First-principles data

Formula, Symmetry, Case, Method, Remark, Top optical phonon [cm-1], measured
monoclinic Cu2GeS3, Cc, -, r2SCAN, without LO-TO splitting, 398, -
rubidium cobalt fluoride, No. 221, -, r2SCAN+U, without LO-TO splitting, 391, highest zone-centre phonon 372.6 cm⁻¹ (infrared reflectivity fit)
Ag2SiAs2, No. 122, -, r2SCAN, has imaginary modes; without LO-TO splitting, 411, -
B2 IrAl, -, -, vdW-DF2, without LO-TO splitting, 243, -
TlSe-type InGaTe2, No. 140, -, LDA, without LO-TO splitting, 224, -
Ti-Fe-Al compound Ti3FeAl4, No. 123, with the lattice vectors of Mn3FeAl4, PBEsol, without LO-TO splitting, 511, -
W-Ag compound W4Ag, No. 87, -, EAM (force field), without LO-TO splitting, 214, -
Zr3NiO, Cmcm, -, PBEsol, without LO-TO splitting, 432, -
strontium calcium titanium oxide SrCaTi2O6, No. 44, -, HSE03+SOC, without LO-TO splitting, 846, -
Ca-Sc-Zn-Ga compound CaScZnGa, No. 216, -, PBEsol, without LO-TO splitting, 224, -
Zn-La-Sc-Cd compound ZnLaScCd, No. 119, with the lattice vectors of MgLaScCd, r2SCAN, without LO-TO splitting, 132, -
ZrRu3Ge2Si2, No. 6, -, PBEsol, without LO-TO splitting, 400, -